Simulation summary

tetragonal Ba2MgPd4Ge3 (space group P-4m2) | r2SCAN meta-GGA | electrons per atom (filled shells, Ge 4p) 3.2 | band centre from the Fermi level (filled shells, Ge 4p) -2.74 eV
Ge14.29Te85.71 glass (at.%) | r²SCAN+rVV10 (remark: a learned potential made the glass) | harmonic heat capacity (100 K) 0.172 J/(g K) | harmonic heat capacity (150 K) 0.190 J/(g K) | harmonic heat capacity (200 K) 0.197 J/(g K) | harmonic heat capacity (250 K) 0.201 J/(g K) | harmonic heat capacity (300 K) 0.203 J/(g K) | harmonic heat capacity (400 K) 0.205 J/(g K)
cubic Ba2RhAuZn6 (space group Fm-3m) | r2SCAN meta-GGA | plasma frequency 2.53 eV | rms Fermi velocity 3.78 ×10⁵ m/s | resistivity times mean free path 35.1 ×10⁻¹⁶ Ω m²
monoclinic Nb2S5 (space group C2/c) | sX-LDA | calculated band gap 0.0 eV
orthorhombic CsReO4 (011), top layer Cs, then O | r2SCAN meta-GGA | outer atoms move out from slab middle (Cs) -0.26 Å
tetragonal KSn2I5 (space group I4/mcm) | r²SCAN+rVV10 | bulk over shear modulus 1.59 | longitudinal sound speed 2.27 km/s | transverse sound speed 1.33 km/s | mean sound speed 1.47 km/s | Debye temperature 131 K | minimum lattice thermal conductivity 0.24 W/(m K)
hexagonal PrPdZn (space group P-62m) | r2SCAN meta-GGA | unscreened plasma energy of free electrons 3.67 eV | least unscreened plasma energy over polarisations 3.18 eV | lowest plasmon 11.63 eV | plasmonic quality −ε1/ε2 at 633 nm 0.27 | sunlight absorbed by an opaque piece 38 % | daylight through a 10 nm film 29 %
monoclinic ZrPt2Se5Te (space group Cm), free-standing 2D crystal, 3 layers | TASK (remark: doubtful) | surface ionization energy 4.8 eV
C5H6AuCl2N11 (space group P-1) | r²SCAN+rVV10 | volume 12 Å³ per atom [measured: volume = 12.93 Å³/atom (150 K, diffraction)]
C4H5N3 (space group Cmc21) | r²SCAN+rVV10 | formation energy 0.1 eV per atom
monoclinic Au2Al2SeS3 (space group C2) | r²SCAN+D4 (remark: doubtful: it includes the strain energy of another functional's geometry) | formation energy -0.7 eV per atom
Y3MgPd3 (space group Cmcm) | r2SCAN meta-GGA | colour CIELAB (L*) 81 | colour CIELAB (a*) -4 | colour CIELAB (b*) 20 | colour CIELAB (C*) 21
In0.75Al0.25As0.5P0.5–InxAl1−xAs (x = 0.75) heterointerface, (001) orientation, at the in-plane lattice constant of InP | HSE06 + spin-orbit coupling | electron barrier from the first layer into the second -0.223 eV | hole barrier from the first layer into the second -0.276 eV | calculated first layer's gap 1.38 eV | calculated second layer's gap 0.878 eV
Ti4AlGeC2 (space group P-6m2), neutral Al vacancy, 32-atom cell | r²SCAN+rVV10 | density of states within about 0.4 eV of the Fermi level 0.492 states/eV per atom
trigonal Hf36CuSn18P17 (space group P-3m1) | r2SCAN meta-GGA | shear modulus 35 GPa | Young's modulus 95 GPa
tetragonal Rh2PdPt9 (space group P4/mmm) | r2SCAN meta-GGA | mean spins with what they induce (Rh) 1.07 μB | mean spins with what they induce (Pd) 0.33 μB
rhombohedral PbGeSi3 (space group R3m) | PET-MAD-S 1.6 (machine-learned potential) | elastic constant C44 30.97 GPa | Poisson's ratio (Hill average) 0.267 | longitudinal speed of sound in a polycrystal 4.735 km/s | transverse speed of sound in a polycrystal 2.671 km/s | elastic Debye temperature 304.5 K
monoclinic BaIrO3 (space group C2/c) | HSE06 hybrid DFT (remark: doubtful: it includes the strain energy of another functional's geometry) | formation energy -1.6 eV per atom
monoclinic MgTi5O10 (101) (space group P2_1/m), top layer 4 O, then MgTiO2 | r2SCAN meta-GGA | outer atoms move out from slab middle (O) -0.10 Å
orthorhombic ScGaO3 (space group Pnma) | r2SCAN meta-GGA | shear modulus 93.8 GPa | Young's modulus 245 GPa | Poisson ratio 0.30 | density 5.40 g/cm³ | hydrostatic bulk modulus 203 GPa | universal anisotropy index 0.41
tetragonal YPdSb2 (space group P4/nmm) | r2SCAN meta-GGA | elastic constant (C11) 112 GPa | elastic constant (C12) 50.8 GPa | elastic constant (C13) 57.7 GPa | elastic constant (C33) 108 GPa | elastic constant (C44) 32.0 GPa | elastic constant (C66) 29.6 GPa
TiMo2C2 (space group R-3m) | r2SCAN meta-GGA | density 7.65 g/cm³ | energy above competing phases 45 meV/atom | cohesive energy 6.70 eV/atom | states at Fermi level 0.57 per eV per atom
Ba2Au3Sn5 (space group C2/c) | r2SCAN meta-GGA | electrons per atom (filled shells, Ba 5p) 6.0 | band centre from the Fermi level (filled shells, Ba 5p) -13.98 eV | electrons per atom (filled shells, Au 5d) 9.7 | band centre from the Fermi level (filled shells, Au 5d) -4.92 eV | electrons per atom (filled shells, Sn 5s) 1.6 | band centre from the Fermi level (filled shells, Sn 5s) -7.29 eV
LiGdUF8 (space group I-4) | r²SCAN+U | electrons per atom (filled shells, U 5f) 2.5 | band centre from the valence band top (filled shells, U 5f) -1.05 eV | electrons per atom (filled shells, F 2p) 5.5 | band centre from the valence band top (filled shells, F 2p) -4.52 eV